Simulation summary

Q: What does r2SCAN with spin–orbit coupling give for electron transport in o-SiP2 (#55)?
A: The maximum PF/τ at 300 K is 25 ×10¹⁰ W/(m K² s), the maximum PF/τ at 600 K is 64 ×10¹⁰ W/(m K² s) and the maximum PF/τ at 900 K is 94 ×10¹⁰ W/(m K² s).

Task: estimate the r2SCAN result for tetragonal MnFe3Si8 (#123).
Answer: smallest silicon–silicon separation d_min 2.34 Å, NN Fe–Si separation 2.35 Å and NN Mn–Si separation 2.36 Å

Q: What does r2SCAN with spin–orbit coupling give for p-type conduction in monoclinic Y2SnF8 (#12)?
A: The S at carrier concentration 1e+18 cm⁻³ and T = 900 K is 753 μV/K, the S at carrier concentration 1e+19 cm⁻³ and T = 900 K is 554 μV/K, the S at carrier concentration 1e+20 cm⁻³ and T = 900 K is 356 μV/K and the S at carrier concentration 1e+21 cm⁻³ and T = 900 K is 159 μV/K.

Task: estimate the r2SCAN+rVV10 with HSE06 band edges result for cubic ScF3(110)/cubic Si(110), lattice match 2.
Answer: valence band step from the substrate to the film -6.40 eV and conduction band step from the substrate to the film 1.28 eV

Q: What does r2SCAN+rVV10 give for tetragonal Ca2SbAs2 (#127)?
A: The spectral position of the reflectivity minimum is 630 nm and the reflectance R(λ_dip) is 42 %.

Q: What does r2SCAN give for orthorhombic W2PtIr (#38)?
A: The cell volume per atom is 15.1 Å^3/atom.

Q: What does r2SCAN with spin–orbit coupling give for cubic MnPt6In (#225)?
A: The μ_orb of Pt (spins ∥ c) is -0.014 μB and the orbital moment μL of Pt for spins parallel to the a axis is -0.015 μB.

Q: What does r2SCAN give for monoclinic Eu2(CO3)3 (#5)?
A: The stiffness coefficient c44 is 14.4 GPa, the stiffness coefficient c55 is 48.6 GPa, the stiffness coefficient c66 is 17.1 GPa, the stiffness coefficient c15 is 6.7 GPa, the stiffness coefficient c25 is 0.8 GPa and the stiffness coefficient c35 is -1.0 GPa.

Q: What does MS2 give for LBO (LiB3O5) (#33)?
A: The cell volume per atom is 8.8 Å^3/atom.
Experimentally, LiB3O5 (Pna21) has a volume of 8.98 Å³/atom (123 K, diffraction).

Task: estimate the r2SCAN with HSE06 band edges result for the O vacancy in monoclinic Mg5CdO6 (#12) (Wyckoff site 8j, x = 0.24, y = 0.18, z = 0.24, optimal growth conditions for forming the defect) (remark: further charges may be stable).
Answer: formation energy with the Fermi level at midgap 2.76 eV

Q: What does HSE06 give for Cl on O's site in zircon-type ScVO4 (I41/amd) (remark: further charges may be stable)?
A: The ε(+/0) − Ev is 2.83 eV and the Ec − ε(+/0) is 1.42 eV.

Task: estimate the PBEsol result for Co2PdSiO4 (Fmm2) (+1.5% biaxial strain in the (001) plane).
Answer: magnetization M 0.75 μB per atom

Task: estimate the r2SCAN result for monoclinic InV3O9 (#15).
Answer: distance to the convex hull 2 meV per atom, cohesive energy 5.61 eV atom⁻¹ and theoretical density 3.14 g/cm^3

Task: estimate the r2SCAN+rVV10 result for monoclinic PdSn2Cl6 (#14).
Answer: occupied Cl 3p band center relative to the valence band maximum -2.79 eV

Q: What does r2SCAN+rVV10 give for monoclinic Tl2MnHf2Se6 (#12)?
A: The energy separation to the next valence band of the same spin is 0.13 eV.

Task: estimate the r2SCAN result for orthorhombic In3GaO6 (#36) (remark: signs depend on the cell's orientation).
Answer: frequency-doubling coefficient d33 -2.07 pm/V, frequency-doubling coefficient d31 1.40 pm/V and frequency-doubling coefficient d32 1.11 pm/V